Computed values

r²SCAN gives CuCdAlS3 [Cm] a Cu-projected mean phonon frequency of 109 1/cm, a Cd-projected mean phonon frequency of 99 1/cm, an Al-projected mean phonon frequency of 320 1/cm and a S-projected mean phonon frequency of 269 1/cm.

r²SCAN gives Cu4La3Ca [P4/mmm] a dip position in the reflection spectrum of 600 nm and a reflectance at the dip minimum of 46 %.

optB86b-vdW predicts that Ga4IrRu3 [R-3m] has a theoretical energy band gap of 0.00 eV.

HSE gives Ge_{Co} in CoFeLa2O6 [R-3] (1-in-4 replacement) a theoretical largest energy gap near the Fermi level of 2.355 eV, a theoretical E_LUMO − E_HOMO of 0.000 eV, a net spin magnetic moment per cell of 19 μB and a maximum site-projected spin moment of 4.085 μB.

r2SCAN+rVV10 predicts that U3CeRb4Te8 [R-3m] has an energy above the ground-state hull of 0.0 meV/atom, an atomization energy per atom of 4.21 eV/atom, a ρ of 5.88 g cm⁻³ and a formation energy with SOC of -1.309 eV/atom.

r2SCAN+rVV10 gives a (001)-oriented surface of Cd3Mg2TeS4 [I-4m2] (terminated by half a layer of Te, with Cd beneath) an E_surf of 0.76 J/m^2.

r²SCAN predicts that Pd3Y7 [P6_3mc] has an occupation n_4d per Y atom of 2.0, an occupied Y 4d band centre relative to E_F of -1.51 eV, an occupation n_4d per Pd atom of 9.3 and an occupied Pd 4d band centre relative to E_F of -3.66 eV.

r²SCAN predicts that CrMn2Tl3Se6 [C2/m] has a distance between the nearest chromium and selenium atoms of 2.58 Å, a distance between the nearest manganese and selenium atoms of 2.61 Å and a distance between the nearest thallium and selenium atoms of 3.20 Å.

r²SCAN predicts that chalcopyrite AlCuSe2 [I-42d] (remark: signs depend on the cell's orientation) has a piezoelectric polarisation per unit strain, e14 of 0.06 C/m² and a piezoelectric polarisation per unit strain, e36 of 0.03 C/m².

MACE-MPA-0 (machine-learned potential) gives La3P2S [Immm] a lowest Γ-point phonon frequency excluding acoustic modes (imaginary reported as negative) of 86.33 1/cm.

r²SCAN predicts that Nb3N5 [Cmcm] has a volume per atom of 12.8 Å³/atom.

r2SCAN+rVV10 predicts that C14H12CuN4O4 [P2_1/c] has a C44 of 7.2 GPa, a C55 of 35.5 GPa, a C66 of 3.8 GPa, a C15 of -35.9 GPa, a C25 of 7.0 GPa and a C35 of -21.1 GPa.

r²SCAN predicts that Ga5Zn4Mg [C2/m] has a CIELAB lightness of 89, a CIELAB a* (+ red, − green) of 0.00, a b* (CIELAB color) of -1 and a CIE 1976 a,b chroma of 1.

HSE predicts that zinc-blende BP [F-43m] has a theoretical minimum direct energy gap of 4.35 eV, a ρ of 3.00 g cm⁻³ and an energy relative to competing phases of -303 meV/atom. As measured, BP (F-43m) has a density of 2.97 g/cm³ (sphalerite, theoretical (X-ray) density). As measured, BP (F-43m) has a smallest direct gap of 4.25 eV (film, photo- and electroreflectance).

r²SCAN gives Ag4Au2PtNi [Pm] ((001)-plane biaxial strain: -3%) a volume per atom of 15.7 Å³/atom.

r2SCAN+rVV10 predicts that Cu2HgSiTe2Se2 [Fmm2] (at 300 K) has a lattice thermal conductivity κ_L of 1.1 W m-1 K-1, a lattice thermal conductivity without isotope scattering of 1.1 W m-1 K-1, a polycrystalline lattice thermal conductivity (100 nm grain size) of 0.77 W m-1 K-1, a thermal diffusivity of the lattice of 0.68 mm²/s, an isochoric volumetric heat capacity of 1.58 MJ/(m³ K) and a heat-capacity-weighted mean anharmonic linewidth relative to frequency (%) of 4.3.

PET-OMAD-S (machine-learned potential) predicts that neutral N_{i} in AgPd2B [R3m] (28-atom supercell, elemental reference states) has a formation enthalpy of 1.63 eV.

r²SCAN predicts that Ta2Si [I4/mcm] has an adhesion work on the Mg(0001) surface (r2SCAN meta-GGA) of 2.64 J/m^2.

AM05 gives CdZrMg [P4/nmm] a theoretical energy band gap of 0.00 eV.

r2SCAN+U predicts that AgMo3O16P3 [P-1] has a mean atoms-in-molecules (AIM) charge on Ag of 0.80 e, a mean atoms-in-molecules (AIM) charge on Mo of 2.75 e, a mean atoms-in-molecules (AIM) charge on P of 3.90 e and a mean atoms-in-molecules (AIM) charge on O of -1.30 e.

GGA-PBEsol gives VHfWO6 [P312] (remark: not the ground state) a ρ of 8.637 g cm⁻³, a mean nearest-neighbour distance of 1.972 Å, a cell length a of 5.036 Å, a lattice parameter c of 4.457 Å and an average distance from the V site to its 6 nearest neighbors of 2.017 Å.

r²SCAN predicts that Pb2LaCsO6 [P4/mmm] has a heat of formation of -1.79 eV/atom.

r²SCAN gives RhMnAs [P-62m] a ρ of 8.58 g cm⁻³, an energy relative to competing phases of -19 meV/atom, an atomization energy per atom of 4.36 eV/atom and an electronic density of states at the Fermi level N(E_F) of 0.54 per eV per atom.

a test of r2SCAN's magnetic order (no splitting calculated) gives MoBO3 [R-3c] (remark: not an altermagnet) a mean altermagnetic spin-splitting energy calculated with the HSE06 hybrid functional of 0.000 eV.